First-principles data

IrGe (P2_13) / MACE-MPA-0 (machine-learned potential) / polycrystalline longitudinal sound velocity: 4.311 km/s / v_t (polycrystal): 1.798 km/s / Debye temperature Θ_D from the average sound velocity: 247.4 K [lab value: IrGe (orthorhombic MnP-type, Pnma): Debye temperature 158 K (ceramic, calorimetric, low-temperature specific heat fit below 6 K)]
BaMgIn2Ge (Imm2) / PBEsol / polycrystalline longitudinal sound velocity: 3.429 km/s / v_t (polycrystal): 1.802 km/s / Debye temperature Θ_D from the average sound velocity: 200.7 K
Ti2N (dititanium nitride) (Pmmn) / PBEsol / polycrystalline longitudinal sound velocity: 7.423 km/s / v_t (polycrystal): 3.783 km/s / Debye temperature Θ_D from the average sound velocity: 548.3 K